formula & symmetry & case & method & remark & result & expt. \\
\hline
orthorhombic MgSi2O5 & Cmcm & - & PBEsol & - & lowest zone-centre optic mode frequency (negative when imaginary) 156.6 cm⁻¹ & - \\
stannite HgCu2SiTe4 & I-42m & - & HSE06 & - & calculated smallest valence-to-conduction band gap at the same k-point 0.831 eV & - \\
tetragonal Ga3Pt4CrSr2 & P-4m2 & - & r2SCAN & - & mean Bader atomic volume of strontium 17.6 Å³; mean Bader atomic volume of chromium 13.3 Å³; mean Bader atomic volume of platinum 25.6 Å³; mean Bader atomic volume of gallium 15.0 Å³ & - \\
In6Ga7 & R-3m & - & r2SCAN & - & absorptive part of the interband relative permittivity at 0.5 eV 239; absorptive part of the interband relative permittivity at 0.75 eV 164; absorptive part of the interband relative permittivity at 1 eV 93; absorptive part of the interband relative permittivity at 1.25 eV 55; absorptive part of the interband relative permittivity at 1.5 eV 35; absorptive part of the interband relative permittivity at 2 eV 14 & - \\
TiAuAl & F-43m & - & RPA@r2SCAN & - & enthalpy of formation -0.42 eV per atom & - \\
orthorhombic AlCrB & Cmcm & - & r2SCAN & - & number of electrons in occupied 3d states per Cr atom 5.4; band center ε_3d − EF of occupied Cr states -2.54 eV; number of electrons in occupied 3p states per Al atom 2.1; band center ε_3p − EF of occupied Al states -4.89 eV; number of electrons in occupied 2p states per B atom 2.5; band center ε_2p − EF of occupied B states -5.74 eV & - \\
tetragonal CuZr4P & P4/mcc & - & r2SCAN & - & minimum Cu–Cu interatomic distance 2.68 Å; minimum P–P interatomic distance 2.68 Å; Zr–P nearest-neighbor distance 2.77 Å & - \\
rhombohedral Tl2O & R-3m & p-type conduction & HSE06 + SOC & - & peak τ-scaled power factor σS²/τ at room temperature 37 ×10¹⁰ W/(m K² s); peak τ-scaled power factor σS²/τ at 600 K 84 ×10¹⁰ W/(m K² s); peak τ-scaled power factor σS²/τ at 900 K 130 ×10¹⁰ W/(m K² s) & - \\
orthorhombic InMnLaTe3 & Cmcm & - & r2SCAN+rVV10 & - & formation energy relative to the convex hull 105 meV per atom; cohesive energy per atom 3.94 eV per atom; density 5.63 g/cm³; SOC-corrected formation energy -0.962 eV per atom & - \\
hexagonal Sm3WO9B & P63 & - & r2SCAN shifted to the HSE06 gap & 4f levels left out & photon energy hν at the 1 per micron onset of direct absorption 5.09 eV; calculated energy difference ΔE (absorption onset minus band gap) 0.20 eV; photon energy hν at the 10 per micron onset of direct absorption 5.44 eV; α at 589 nm (direct transitions only) 0.00 per μm; ideal solar cell efficiency for a 0.5 μm thick absorber with direct absorption only 0.0 % & - \\
WO3 & P21/c & interstitial Fe & HSE06 & further charges may be stable & zero-phonon line for hole capture in charge state +2 2.10 eV; Franck–Condon relaxation energy on hole trapping by the +2 charge state 1.19 eV; avg. phonon energy (h⁺ capture at q = +2) 64 meV; Huang–Rhys factor S (lower bound, hole capture, q = +2) 18.5; classical NMP hole-capture barrier (initial charge state +2) 0.18 eV; luminescence band maximum for radiative capture of a hole by the defect with charge +2 0.91 eV & - \\
orthorhombic Ti2La2O7 & Cmc21 & - & r2SCAN & signs depend on the cell's orientation & electronic term of the EO tensor element r33 -1.38 pm/V; electronic term of the EO tensor element r51 -1.01 pm/V; electronic term of the EO tensor element r13 -0.97 pm/V; electronic term of the EO tensor element r23 0.20 pm/V; electronic term of the EO tensor element r42 0.19 pm/V & - \\
orthorhombic V2CaO5 & Cmcm & - & r2SCAN+U & elastically unstable & 11 component of the elastic stiffness tensor in Voigt notation 148 GPa; 12 component of the elastic stiffness tensor in Voigt notation 50.2 GPa; 13 component of the elastic stiffness tensor in Voigt notation 87.8 GPa; 22 component of the elastic stiffness tensor in Voigt notation 123 GPa; 23 component of the elastic stiffness tensor in Voigt notation 63.0 GPa; 33 component of the elastic stiffness tensor in Voigt notation 161 GPa & - \\
La6AsP2Se3 & C2/m & neutral As interstitial, 36-atom cell, from the pure elements & LDA & doubtful: it includes the strain energy of another functional's geometry & ΔEf 1.48 eV & - \\
monoclinic PrLaK2S4 & P2/m & - & HSE06 & 4f levels left out & calculated direct band gap 3.30 eV & - \\
Ag2Al2SeS3 & C2 & S on Al's site & HSE06 & - & ε(+/2+) − Ev 0.35 eV; Ec − ε(+/2+) 2.57 eV; ε(0/+) − Ev 0.52 eV; Ec − ε(0/+) 2.40 eV; ε(-/0) − Ev 1.19 eV; Ec − ε(-/0) 1.72 eV & - \\
tetragonal SnIn3Au2 & P-4m2 & neutral In_Au center, pure-element reservoirs, 24-atom supercell & OFR2 & doubtful: it includes the strain energy of another functional's geometry & ΔEf 0.99 eV & - \\
tetragonal Zn2EuSi2 & I4/mmm & - & r2SCAN & - & plasma frequency ωp 3.52 eV; square root of the mean-square Fermi velocity 6.31 ×10⁵ m/s; product of resistivity and mean free path 27.9 ×10⁻¹⁶ Ω m²; smallest intraband plasma frequency 3.04 eV; largest intraband plasma frequency 3.74 eV; ρ0λ along the best axis 25.8 ×10⁻¹⁶ Ω m² & - \\
wurtzite ZnSe & - & under uniaxial strain of -1.5% in the [11-20] direction & r2SCAN & - & me* 0.13 m0 & unstrained ZnSe (F-43m): electron mass 0.13 m_e \\
hexagonal Al4Ag6Y & P-6m2 & - & r2SCAN & - & modulus of rigidity (G) 30.0 GPa; Young's modulus 81.6 GPa; Poisson's ratio 0.36; density 7.03 g/cm³; modulus of hydrostatic compression 96.7 GPa; elastic anisotropy index Aᵁ 0.61 & - \\
hexagonal Er5Sb3 & P63/mcm & - & r2SCAN+rVV10 & - & Er 5d partial density of states at the Fermi level per eV per Er atom 0.94; Sb 5s partial density of states at the Fermi level per eV per Sb atom 0.007; Sb 5p partial density of states at the Fermi level per eV per Sb atom 0.090 & - \\
La3Ti4O12 & Im-3 & - & r2SCAN & - & atomic volume 12.5 A^3/atom & - \\
YFe6Ga6 & Immm & (101) surface, ending in half a plane of Ga over YFe2Ga2 & r2SCAN & - & work function φ 3.97 eV & - \\
rhombohedral BiTi2S & R-3m & - & r2SCAN & - & magnitude of the Bi quadrupole coupling constant 317 MHz; frequency of the uppermost Bi NQR line 52.9 MHz; Vzz(S) -0.96 ×10²¹ V/m²; EFG asymmetry parameter η at the S site 0.00; magnitude of the S quadrupole coupling constant 1.61 MHz; frequency of the uppermost S NQR line 0.805 MHz & - \\
monoclinic Eu4B4O11F2 & C2/c & - & r2SCAN & - & valence band effective density of states Nv at room temperature 3.3e+20 cm^-3; splitting between the top valence band and the next same-spin band 0.00 eV; absolute energy difference between the majority- and minority-spin VBMs 0.42 eV & - \\
monoclinic Ti3Se4 & C2/m & - & HSE06 & doubtful & net magnetization 0.13 μ_B/atom & - \\
β-Si3N4 & - & Si_N center & r2SCAN & - & ε(+/2+) − Ev -0.24 eV; ε(-/+) − Ev 2.57 eV & - \\
tetragonal Ca5Ge3O & I4/mcm & - & HSE06 & - & highest Ge on-site moment magnitude within atom-centered spheres 0.14 μB & - \\
monoclinic TcIrLi4O6 & C2 & - & r2SCAN & - & Tc–O nearest-neighbor distance 1.98 Å; Li–O nearest-neighbor distance 1.99 Å; Ir–O nearest-neighbor distance 2.03 Å & - \\
RaCoF6 & C2/m & - & HSE06 & - & highest Co on-site moment magnitude within atom-centered spheres 0.93 μB & - \\
monoclinic Nb2Ca2O7 & - & - & r2SCAN & - & vibrational contribution to the free energy at 50 K 66 meV per atom; vibrational contribution to the free energy at 100 K 64 meV per atom; vibrational contribution to the free energy at 200 K 56 meV per atom; vibrational contribution to the free energy at 298 K 39 meV per atom; vibrational contribution to the free energy at 600 K -47 meV per atom; vibrational contribution to the free energy at 1000 K -217 meV per atom & - \\
amorphous As15Ge8S68Te9 & - & - & r2SCAN with HSE06's shift & a learned potential made the glass; this method failed a lab check: Tauc gap, between like materials & calculated Tauc gap energy ET 1.826 eV & - \\